Calculated properties

According to r2SCAN+rVV10, Ag3PaCl8 (C222) has a mean atomic volume of 27 A^3/atom.

According to DFT-r2SCAN, HfV₅W₂ (I4/mmm) has a mean atomic volume of 15 A^3/atom.

According to r2SCAN+rVV10, Cd₂Sn₂Sb₃As (C2) has a mean atomic volume of 33 A^3/atom.

According to DFT-r2SCAN, Pd₃Ag₂Sb (Cmmm) has a mean atomic volume of 17 A^3/atom.

At the DFT-r2SCAN level, Ga₃NPSb (P3m1) (at 6 GPa) shows a mean atomic volume of 18 A^3/atom.

At the r2SCAN+rVV10 level, KCu2NbSe4 (Ama2) shows a mean atomic volume of 25 A^3/atom. When KCu2NbSe4 (Ama2) is measured, the volume is 25.42 Å³/atom (diffraction).

At the DFT-r2SCAN level, YRu₂Zn₂C (P4/mmm) shows a mean atomic volume of 15 A^3/atom.

According to r2SCAN+rVV10, Sn3As4 (P-43m) has a mean atomic volume of 28 A^3/atom.

At the DFT-HSE06 level, Pt3AgCu4 (Pmm2) (-2% uniaxial strain along [010]) shows a mean atomic volume of 14 A^3/atom.

At the r2SCAN+U level, BaTi3(BO3)4 (C2) shows a mean atomic volume of 11 A^3/atom.

According to DFT-r2SCAN, FeCoIrZn (F4̄3m) has a mean atomic volume of 13 A^3/atom.

According to PET-MAD-S 1.6 (machine-learned potential), ZrTa₅Al₃C₃ (Cm) has a mean atomic volume of 15 A^3/atom.